formula & symmetry & case & method & remark & result & experimental value \\
\hline
WTiSi & Pnma & - & r²SCAN+SOC & - & E_f -0.57 eV atom⁻¹ & - \\
CuRhBa2 & P6_3/mmc & - & r²SCAN+rVV10 & - & EFG tensor eigenvalue Vzz for Ba -5.84 ×10²¹ V/m²; η of the EFG at Ba 0.00; absolute value of eQV_zz/h at the barium nucleus 33.3 MHz; maximum barium nuclear quadrupole resonance (NQR) frequency 16.7 MHz; EFG tensor eigenvalue Vzz for Rh 6.36 ×10²¹ V/m²; η of the EFG at Rh 0.00 & - \\
Zn in place of Ga at the interface of Pd(001) on GaN(0001) & - & 1.42×10¹⁴ per cm² & r2SCAN meta-GGA & the cell has a built-in field; a lone dopant may differ; an idealized interface; this method failed its lab check on Si and Ge & Schottky barrier height for electrons 1.43 eV; ΦBp 0.92 eV & - \\
trigonal MgBr2(0001)/orthorhombic AgCuS(001) stack & - & - & r²SCAN+rVV10 & - & work of separation per unit area 0.22 J/m²; shortest distance across the interface 3.31 angstrom; interfacial dipole energy -0.41 eV & - \\
GaNi3Ta2 & P6_3/mmc & - & r2SCAN meta-GGA & - & abs. cross section per particle volume (small sphere in water, 400–700 nm) 13 μm²/μm³; abs. cross section per particle volume (small sphere in water, 700–1350 nm) 4.2 μm²/μm³ & - \\
Hg4MgSe5 & P3m1 & - & r²SCAN+rVV10 & - & bulk modulus divided by modulus of rigidity 4.08; compressional wave velocity 3.12 km/s; transverse speed of sound 1.34 km/s; average elastic wave velocity vm 1.51 km/s; Debye temperature 148 K; glass limit of κ_lat 0.35 W/m·K & - \\
In2Zn4Sr3 & C2/m & - & r2SCAN meta-GGA & - & reflectance at a wavelength of 450 nm 45 %; reflectance at a wavelength of 550 nm 58 %; reflectance at a wavelength of 633 nm 64 %; reflectance at a wavelength of 650 nm 64 % & - \\
Cs2SnAs2 & Ibam & - & r²SCAN+rVV10 & - & theoretical density 4.52 g/cm^3; E_hull (compound itself excluded from the hull) -42 meV atom⁻¹; cohesive energy 2.83 eV atom⁻¹ & - \\
Co6FeSi3 & P2_1/m & - & r2SCAN meta-GGA & - & cell volume per atom 10.7 Å3/atom & - \\
In6MgSc5 & Immm & - & r2SCAN meta-GGA & - & d ln M/d ln V 0.44; bulk modulus of elasticity 69.0 GPa & - \\
Ga4Mg2Sc3 & C2/m & - & r2SCAN meta-GGA & - & shear modulus G 47.5 GPa; Young's modulus (Y) 117 GPa; Poisson's ratio 0.23; theoretical density 4.51 g/cm^3; bulk modulus of elasticity 69.9 GPa; universal anisotropic index 0.66 & - \\
La2Ca3N4 & Cmc2_1 & - & r2SCAN meta-GGA & - & net magnetic moment μ 0.00 μB per atom & - \\
PdPb2Cl6 & P2_1/c & (001) surface, 12.1-Å-thick slab & HSE06 hybrid DFT & - & calculated minimum vertical band gap 3.080 eV & - \\
Al4PtBa & Pmma & - & r2SCAN meta-GGA & - & cell volume per atom 21.9 Å3/atom & - \\
sillimanite (Al2SiO5) & Pnma & Cr atom occupying an Al lattice site (Cr_Al) (6-fold site), sublattice concentration 1/8 & HSE06 hybrid DFT & - & calculated maximum gap around the Fermi energy 5.217 eV; calculated ε(lowest unoccupied) − ε(highest occupied) 5.217 eV; total spin magnetic moment of the cell 3 Bohr magnetons; highest spin moment of any atom 2.587 Bohr magnetons & undoped Al2SiO5 (Pnma): band gap = 9.1 eV (single crystal, XPS valence edge plus core-level electron energy loss onset) \\
AlPt4Pd3 & I4/mmm & - & r2SCAN meta-GGA & - & magnetization 0.054 T; degree of spin polarisation at the Fermi energy 7 % & - \\
Al5Au2Y & Immm & - & r2SCAN meta-GGA & - & avg. Bader charge (Y) 1.77 e; avg. Bader charge (Au) -3.56 e; avg. Bader charge (Al) 1.07 e & - \\
westerveldite (iron arsenide) & - & double counting: fixed, bands: pbesol, kelvin: 600 & PBEsol+DMFT at 600 K with no U on the anions and a fixed double counting & - & magnetic-ion character at the poorer band edge in DMFT, set to 0 if gapless or if a wide band determines the gap 0.00 % & - \\
La2YAlN & P4/mmm & - & vdW-DF-cx & - & cell volume per atom 24.6 Å3/atom & - \\
Au3Zn4 & R-3m & - & r2SCAN meta-GGA & - & N(EF) 0.26 per eV per atom & - \\
Ga4Co3Zr2 & Fmmm & - & r2SCAN meta-GGA & - & bulk elastic modulus 130 GPa & - \\
potassium plumbate & Cmc2_1 & - & r2SCAN meta-GGA & - & largest thickness-shear coupling k² 12.7 %; max. e31,f (clamped film) 0.63 C m⁻²; (e31,f²/ε)_max 4.2 GPa & - \\
YCsSe3O8 & P-1 & - & HSE06 hybrid DFT & - & calculated VBM–CBM gap 5.18 eV & - \\
AlPt4Sc2Si & Amm2 & - & r2SCAN meta-GGA & - & bulk elastic modulus 176 GPa & - \\
U2KFr2Si4O14 & Cmmm & - & HSE06 hybrid DFT & - & maximum absolute local magnetic moment on U (atomic-sphere integration) 1.58 Bohr magnetons & - \\
AgTlS & Pnma & p-type transport & HSE06 with spin–orbit coupling & - & thermoelectric power (TEP) at 900 K with doping of 1e+18 per cubic centimetre 593 μV/K; thermoelectric power (TEP) at 900 K with doping of 1e+19 per cubic centimetre 454 μV/K; thermoelectric power (TEP) at 900 K with doping of 1e+20 per cubic centimetre 264 μV/K; thermoelectric power (TEP) at 900 K with doping of 1e+21 per cubic centimetre 121 μV/K & - \\
C9H4ClErN2O8 & P-1 & - & r²SCAN+rVV10 & - & in-plane electron effective mass 15 mₑ; conduction-band density-of-states effective mass 8.8 mₑ; NC (300 K) 6.6e+20 per cm³; energy offset of the second conduction band from the first 0.12 eV; hole effective mass 13 mₑ; hole eff. mass (in-plane) 10 mₑ & - \\
TiZrHf2HgCaSr2O12 & P1 & temperature: 300 & Boltzmann equation in PET-MAD, on a structure that the potential relaxed and DFT didn't & - & average phonon thermal conductivity at 300 K from Boltzmann transport with an ML potential 1.69 W/m·K; phonon thermal conductivity in the direction of highest conductivity at 300 K from Boltzmann transport calculations with an ML potential 1.78 W/m·K; smallest eigenvalue of κ_lat (ML potential, phonon BTE, T = 300 K) 1.58 W/m·K; ratio of κL along the most conductive direction to that along the least conductive at 300 K (Boltzmann transport, ML interatomic potential) 1.12; average isotopically pure lattice thermal conductivity at 300 K (BTE, machine-learning potential) 1.70 W/m·K; mean ratio of phonon linewidth to phonon frequency at 300 K from the Boltzmann equation with MLIP force constants 4.38 % & - \\
cascandite (CaScSi3O9H) & - & - & G0W0 with the Bethe-Salpeter equation (from r²SCAN) & - & calculated Eg^opt (G0W0+BSE) 7.22 eV; lowest G₀W₀-BSE excitation energy at Q = 0 7.22 eV; calculated excitonic binding energy entering the optical bandgap 1.72 eV & - \\
BiHf3 & Pm-3n & - & HSE06 hybrid DFT & - & near-Fermi-level density of states (DOS, window half-width ≈ 0.2 eV) 0.933 states/eV per atom & - \\
Eu2Rh3Ga9 & Cmcm & - & r2SCAN meta-GGA & - & mean Eu Bader volume 18.2 Å³; mean Rh Bader volume 19.9 Å³; mean Ga Bader volume 15.9 Å³ & - \\
Mn2SiB2 & Cmmm & - & r2SCAN meta-GGA & - & shear modulus G 128 GPa; Young's modulus (Y) 309 GPa; Poisson's ratio 0.21; theoretical density 5.83 g/cm^3; bulk modulus of elasticity 163 GPa; universal anisotropic index 0.51 & - \\